Simulation summary

Calculations on C13H17NO3 [P-1] with r²SCAN+rVV10 yield a bulk/shear modulus ratio of 2.24, a longitudinal wave velocity of 3.90 km/s, a shear-wave speed c_s of 2.06 km/s, a mean sound velocity v_m of 2.30 km/s, a Debye temperature of 336 K and a minimum phonon thermal conductivity of 1.1 W/mK.
Calculations on Mn5PdS8 [F-43m] with r2SCAN (remark: metallic, and in good metals electrons carry most of the heat) yield a bulk/shear modulus ratio of 3.61, a longitudinal wave velocity of 5.04 km/s, a shear-wave speed c_s of 2.27 km/s, a mean sound velocity v_m of 2.56 km/s, a Debye temperature of 289 K and a minimum phonon thermal conductivity of 0.77 W/mK.
With r2SCAN, we obtain for MgMo6S8 [R-3] (remark: metallic, and in good metals electrons carry most of the heat) a bulk/shear modulus ratio of 3.66, a longitudinal wave velocity of 4.40 km/s, a shear-wave speed c_s of 1.97 km/s, a mean sound velocity v_m of 2.22 km/s, a Debye temperature of 251 K and a minimum phonon thermal conductivity of 0.67 W/mK.
Calculations on Sr2CoO2Br2 [I4/mmm] with r²SCAN+U+rVV10 yield a bulk/shear modulus ratio of 1.48, a longitudinal wave velocity of 4.33 km/s, a shear-wave speed c_s of 2.58 km/s, a mean sound velocity v_m of 2.86 km/s, a Debye temperature of 317 K and a minimum phonon thermal conductivity of 0.73 W/mK.
Calculations on InAlF6 [C2/m] with r²SCAN+rVV10 yield a bulk/shear modulus ratio of 1.71, a longitudinal wave velocity of 4.92 km/s, a shear-wave speed c_s of 2.82 km/s, a mean sound velocity v_m of 3.14 km/s, a Debye temperature of 410 K and a minimum phonon thermal conductivity of 1.1 W/mK.
As measured, BaPt4Ge12 (Im-3) has a Debye temperature of 247 K (polycrystal, calorimetric, T^3 term of the normal-state heat capacity below 6 K). Calculations on filled skutterudite BaPt4Ge12 with r2SCAN (remark: metallic, and in good metals electrons carry most of the heat) yield a bulk/shear modulus ratio of 6.03, a longitudinal wave velocity of 3.85 km/s, a shear-wave speed c_s of 1.42 km/s, a mean sound velocity v_m of 1.61 km/s, a Debye temperature of 178 K and a minimum phonon thermal conductivity of 0.51 W/mK.
With r²SCAN+rVV10, we obtain for ordered MgTe0.75S0.25 [Pmm2] a bulk/shear modulus ratio of 2.89, a longitudinal wave velocity of 4.21 km/s, a shear-wave speed c_s of 2.05 km/s, a mean sound velocity v_m of 2.30 km/s, a Debye temperature of 220 K and a minimum phonon thermal conductivity of 0.48 W/mK.
Calculations on CoRhPd [Cmcm] with r2SCAN (remark: metallic, and in good metals electrons carry most of the heat) yield a bulk/shear modulus ratio of 2.47, a longitudinal wave velocity of 5.38 km/s, a shear-wave speed c_s of 2.76 km/s, a mean sound velocity v_m of 3.09 km/s, a Debye temperature of 387 K and a minimum phonon thermal conductivity of 1.1 W/mK.
With r2SCAN, we obtain for CaMg2Cu2Si2 [R-3m] (remark: metallic, and in good metals electrons carry most of the heat) a bulk/shear modulus ratio of 1.33, a longitudinal wave velocity of 6.28 km/s, a shear-wave speed c_s of 3.85 km/s, a mean sound velocity v_m of 4.25 km/s, a Debye temperature of 483 K and a minimum phonon thermal conductivity of 1.1 W/mK.
With r2SCAN, we obtain for La3Ag3Al8 [Immm] (remark: metallic, and in good metals electrons carry most of the heat) a bulk/shear modulus ratio of 1.51, a longitudinal wave velocity of 5.21 km/s, a shear-wave speed c_s of 3.09 km/s, a mean sound velocity v_m of 3.42 km/s, a Debye temperature of 369 K and a minimum phonon thermal conductivity of 0.83 W/mK.
Calculations on MgPtAu2O4 [P2/m] with r2SCAN yield a bulk/shear modulus ratio of 3.18, a longitudinal wave velocity of 4.46 km/s, a shear-wave speed c_s of 2.10 km/s, a mean sound velocity v_m of 2.36 km/s, a Debye temperature of 301 K and a minimum phonon thermal conductivity of 0.88 W/mK.
Calculations on CrNi6Pd [P4/mmm] with r2SCAN (remark: metallic, and in good metals electrons carry most of the heat) yield a bulk/shear modulus ratio of 2.01, a longitudinal wave velocity of 5.77 km/s, a shear-wave speed c_s of 3.16 km/s, a mean sound velocity v_m of 3.52 km/s, a Debye temperature of 466 K and a minimum phonon thermal conductivity of 1.3 W/mK.
Calculations on La2AlGe2 [C2/m] with r2SCAN (remark: metallic, and in good metals electrons carry most of the heat) yield a bulk/shear modulus ratio of 1.55, a longitudinal wave velocity of 4.58 km/s, a shear-wave speed c_s of 2.70 km/s, a mean sound velocity v_m of 2.99 km/s, a Debye temperature of 303 K and a minimum phonon thermal conductivity of 0.64 W/mK.
Calculations on FeCo2 [P4/mmm] with r2SCAN (remark: metallic, and in good metals electrons carry most of the heat) yield a bulk/shear modulus ratio of 1.75, a longitudinal wave velocity of 6.43 km/s, a shear-wave speed c_s of 3.66 km/s, a mean sound velocity v_m of 4.07 km/s, a Debye temperature of 541 K and a minimum phonon thermal conductivity of 1.5 W/mK.
Calculations on Y9In3O2 [P-3m1] with r2SCAN (remark: metallic, and in good metals electrons carry most of the heat) yield a bulk/shear modulus ratio of 1.69, a longitudinal wave velocity of 4.69 km/s, a shear-wave speed c_s of 2.70 km/s, a mean sound velocity v_m of 2.99 km/s, a Debye temperature of 309 K and a minimum phonon thermal conductivity of 0.67 W/mK.
With r2SCAN, we obtain for SrNi6P2 [Cmmm] (remark: metallic, and in good metals electrons carry most of the heat) a bulk/shear modulus ratio of 2.95, a longitudinal wave velocity of 4.63 km/s, a shear-wave speed c_s of 2.24 km/s, a mean sound velocity v_m of 2.52 km/s, a Debye temperature of 311 K and a minimum phonon thermal conductivity of 0.87 W/mK.
With r2SCAN, we obtain for Sc6Zr2Ag [P-62m] (remark: metallic, and in good metals electrons carry most of the heat) a bulk/shear modulus ratio of 1.90, a longitudinal wave velocity of 5.10 km/s, a shear-wave speed c_s of 2.83 km/s, a mean sound velocity v_m of 3.16 km/s, a Debye temperature of 329 K and a minimum phonon thermal conductivity of 0.73 W/mK.
With r2SCAN, we obtain for Ba3MgSb2O9 [P-3m1] a bulk/shear modulus ratio of 1.50, a longitudinal wave velocity of 6.17 km/s, a shear-wave speed c_s of 3.67 km/s, a mean sound velocity v_m of 4.06 km/s, a Debye temperature of 506 K and a minimum phonon thermal conductivity of 1.3 W/mK.
With r2SCAN, we obtain for Ba2Ho(BO3)2Cl [P21/m] a bulk/shear modulus ratio of 2.32, a longitudinal wave velocity of 4.86 km/s, a shear-wave speed c_s of 2.54 km/s, a mean sound velocity v_m of 2.84 km/s, a Debye temperature of 337 K and a minimum phonon thermal conductivity of 0.88 W/mK.
With r2SCAN, we obtain for Ca2RuZn2 [Immm] (remark: metallic, and in good metals electrons carry most of the heat) a bulk/shear modulus ratio of 3.77, a longitudinal wave velocity of 3.75 km/s, a shear-wave speed c_s of 1.66 km/s, a mean sound velocity v_m of 1.87 km/s, a Debye temperature of 201 K and a minimum phonon thermal conductivity of 0.51 W/mK.
With r2SCAN, we obtain for AgScSbS4 [Imma] (remark: metallic, and in good metals electrons carry most of the heat) a bulk/shear modulus ratio of 3.15, a longitudinal wave velocity of 4.78 km/s, a shear-wave speed c_s of 2.26 km/s, a mean sound velocity v_m of 2.54 km/s, a Debye temperature of 268 K and a minimum phonon thermal conductivity of 0.65 W/mK.
With r²SCAN+rVV10, we obtain for Ta2VS6 [C2/m] a bulk/shear modulus ratio of 1.54, a longitudinal wave velocity of 3.50 km/s, a shear-wave speed c_s of 2.07 km/s, a mean sound velocity v_m of 2.29 km/s, a Debye temperature of 251 K and a minimum phonon thermal conductivity of 0.58 W/mK.
Calculations on Ga2TaNb2S6 [R32] with r²SCAN+rVV10 (remark: metallic, and in good metals electrons carry most of the heat) yield a bulk/shear modulus ratio of 1.35, a longitudinal wave velocity of 3.90 km/s, a shear-wave speed c_s of 2.38 km/s, a mean sound velocity v_m of 2.63 km/s, a Debye temperature of 286 K and a minimum phonon thermal conductivity of 0.64 W/mK.
With r2SCAN, we obtain for LaCu2GaGe [P4/nmm] (remark: metallic, and in good metals electrons carry most of the heat) a bulk/shear modulus ratio of 1.75, a longitudinal wave velocity of 4.83 km/s, a shear-wave speed c_s of 2.75 km/s, a mean sound velocity v_m of 3.06 km/s, a Debye temperature of 347 K and a minimum phonon thermal conductivity of 0.83 W/mK.
With r2SCAN, we obtain for BaRhP [P213] (remark: metallic, and in good metals electrons carry most of the heat) a bulk/shear modulus ratio of 2.87, a longitudinal wave velocity of 4.44 km/s, a shear-wave speed c_s of 2.16 km/s, a mean sound velocity v_m of 2.43 km/s, a Debye temperature of 255 K and a minimum phonon thermal conductivity of 0.61 W/mK.
With r2SCAN, we obtain for Ti2NiSi2 [C2/m] (remark: metallic, and in good metals electrons carry most of the heat) a bulk/shear modulus ratio of 2.17, a longitudinal wave velocity of 7.39 km/s, a shear-wave speed c_s of 3.95 km/s, a mean sound velocity v_m of 4.42 km/s, a Debye temperature of 548 K and a minimum phonon thermal conductivity of 1.5 W/mK.
With r2SCAN, we obtain for Ca2CuTaO6 [P21/m] a bulk/shear modulus ratio of 1.92, a longitudinal wave velocity of 5.96 km/s, a shear-wave speed c_s of 3.31 km/s, a mean sound velocity v_m of 3.68 km/s, a Debye temperature of 481 K and a minimum phonon thermal conductivity of 1.3 W/mK.
Calculations on ordered Ba0.5Ca1.5Zn [P4mm] with r2SCAN (remark: metallic, and in good metals electrons carry most of the heat) yield a bulk/shear modulus ratio of 1.59, a longitudinal wave velocity of 3.59 km/s, a shear-wave speed c_s of 2.10 km/s, a mean sound velocity v_m of 2.33 km/s, a Debye temperature of 216 K and a minimum phonon thermal conductivity of 0.42 W/mK.
Calculations on ErPtGa [Pnma] with r2SCAN (remark: metallic, and in good metals electrons carry most of the heat) yield a bulk/shear modulus ratio of 3.59, a longitudinal wave velocity of 3.74 km/s, a shear-wave speed c_s of 1.68 km/s, a mean sound velocity v_m of 1.90 km/s, a Debye temperature of 212 K and a minimum phonon thermal conductivity of 0.56 W/mK.
With r2SCAN, we obtain for LaPd2CuGa2 [Cmmm] (remark: metallic, and in good metals electrons carry most of the heat) a bulk/shear modulus ratio of 2.76, a longitudinal wave velocity of 4.46 km/s, a shear-wave speed c_s of 2.21 km/s, a mean sound velocity v_m of 2.48 km/s, a Debye temperature of 283 K and a minimum phonon thermal conductivity of 0.73 W/mK.
Calculations on LaHBr2 [P63/mmc] with r²SCAN+rVV10 yield a bulk/shear modulus ratio of 1.60, a longitudinal wave velocity of 3.09 km/s, a shear-wave speed c_s of 1.81 km/s, a mean sound velocity v_m of 2.01 km/s, a Debye temperature of 203 K and a minimum phonon thermal conductivity of 0.43 W/mK.
Calculations on MgZrPt2Al2 [P-3m1] with r2SCAN (remark: metallic, and in good metals electrons carry most of the heat) yield a bulk/shear modulus ratio of 2.65, a longitudinal wave velocity of 4.82 km/s, a shear-wave speed c_s of 2.41 km/s, a mean sound velocity v_m of 2.71 km/s, a Debye temperature of 315 K and a minimum phonon thermal conductivity of 0.82 W/mK.